Task: estimate the optB88-vdW result for rock-salt HfN (space group Fm-3m) (+1.8% shear strain between [110] and [001]).
Answer: lowest zone-center optical phonon frequency (negative if imaginary) 483.7 cm-1

Task: estimate the HSE06 + spin-orbit coupling result for mobile holes (h⁺) in C$_{6}$H$_{8}$AgIN$_{2}$ (space group P$\bar{1}$).
Answer: thermopower S with 1e+18 carriers/cm³ at 900 K 671 μV K⁻¹, thermopower S with 1e+19 carriers/cm³ at 900 K 472 μV K⁻¹, thermopower S with 1e+20 carriers/cm³ at 900 K 271 μV K⁻¹ and thermopower S with 1e+21 carriers/cm³ at 900 K 56 μV K⁻¹

Task: estimate the r²SCAN+U+rVV10 shifted to the HSE06 gap result for VI$_{2}$Br (space group C2/m).
Answer: n(0) 2.36, clamped-ion dielectric permittivity ε(∞) 5.58, index of refraction n for 589 nm light 2.88, birefringence Δn at long wavelengths 0.257, Δn at 589 nm 1.550 and photon energy hν at the 1 per micron onset of direct absorption 1.69 eV

In the lab, TlGaTe2 (I4/mcm) shows a band gap of 0.84 eV (thermal gap from electrical transport).
Q: What does HSE06 give for TlGaTe$_{2}$ (space group I4/mcm)?
A: The calculated band gap E$_{g}$ is 0.9 eV.

Q: What does r²SCAN+rVV10 give for monolayer MoSe2 on Zn(10-10)?
A: The vacuum level shift on adding the 2D layer is 0.122 eV.

Task: estimate the PBEsol+DMFT result for CuWS$_{4}$ (space group P2/c).
Answer: maximum dynamically screened moment of a d shell in the paramagnetic state 0.025 μ_B, largest unscreened (instantaneous) d-shell local moment 0.486 μ_B and quasiparticle mass enhancement factor m*/m$_{b}$ 1.008

Task: estimate the r²SCAN + spin-orbit coupling result for Fe$_{8}$GaGe$_{2}$ (space group Immm).
Answer: μ$_{orb}$ of Ge (spins ∥ b) 0.002 μ_B

Task: estimate the r2SCAN result for NiPdSn (space group P2$_{1}$/m).
Answer: Re(ε) at 633 nm -7.2 and optical dielectric constant (imaginary part, 633 nm) 19